DFT results

compound & space group & case & theory & computed band gap [eV] & experimental value \\
\hline
rhombohedral AsNaSe₂ & R3̄m, No. 166 & - & LC-ωPBE & 5.45 & AsNaSe2 (Pc): band gap = 1.75 eV (powder, optical absorption edge) \\
cubic CaO₃Zr & - & - & r2SCAN meta-GGA & 3.90 & - \\
Sc2ZnSnO6 & R3 & -1% uniaxial strain along [0001] & DD-r²SCANH & 5.88 & - \\
monoclinic CaLiLuMg₃N₄ & Pm, No. 6 & - & HSE06 hybrid DFT & 3.32 & - \\
tetragonal BaMgTe₂ & I4̄2d, No. 122 & - & HSE06 hybrid DFT & 2.38 & - \\
monoclinic CaO₈P₂V & C2/m, No. 12 & - & r²SCAN+U & 1.58 & - \\
InAl3PAs3 & Pmm2 & -3% uniaxial strain along [010], other dimensions held & r2SCAN meta-GGA & 1.36 & - \\
tetragonal GeSnTe₂Zr₂ & P4̄m2, No. 115 & - & HSE06 hybrid DFT & 0.00 & - \\